Calculated properties

β-barium fluorozirconate | r2SCAN | volume per atom 15.0 Å^3/atom; vs experiment: volume = 15.02 Å³/atom (293 K, diffraction)
manganous oxide [Cmcm] | r²SCAN+U | highest magnetic moment on any atom 4.09 μ_B | magnetization 0.00 T | energy of the lowest non-ferromagnetic order relative to the ferromagnetic state -90 meV per magnetic atom; vs experiment: MnO (Fm-3m): ordered moment = 5 μB (for Mn, neutron diffraction)
ordered Hg0.5Mg0.5S [P3m1] | PET-MAD-S 1.6 (machine-learned potential) | Hill shear modulus 16.38 GPa | Young's modulus (Voigt–Reuss–Hill average) 44.78 GPa | stiffness matrix element C11 78.72 GPa | stiffness matrix element C12 48.98 GPa | stiffness matrix element C13 39.16 GPa | stiffness matrix element C33 91.38 GPa
AcGaO3 [R-3c] | r2SCAN | volume per atom 12.3 Å^3/atom
LiPtAsS2 [Cmc21] | PBE | volume per atom 18.7 Å^3/atom
CoSBr [Pmmn] | r²SCAN+rVV10 | volume per atom 19.6 Å^3/atom
Sr2PtGa [R3m] | r2SCAN | mass density 5.37 g/cm^3 | E_compound − E_competing phases 6 meV/atom | cohesive energy of the solid 3.77 eV/atom | DOS at E_F 0.84 per eV per atom
CaMg2Sb2 [P-3m1] | r²SCAN+rVV10 | hole effective mass in the heaviest direction 0.75 m0 | vertical energy spacing from the valence band edge to the next band below 0.16 eV | minimum interband spacing to the next-higher band over near-edge electron states 1.10 eV | smallest separation ΔE_min to the next band for near-edge hole states 0.09 eV | magnitude of the exchange splitting of the conduction band edge 0.00 eV | energy separation between the VBM and the opposite-spin valence band edge 0.00 eV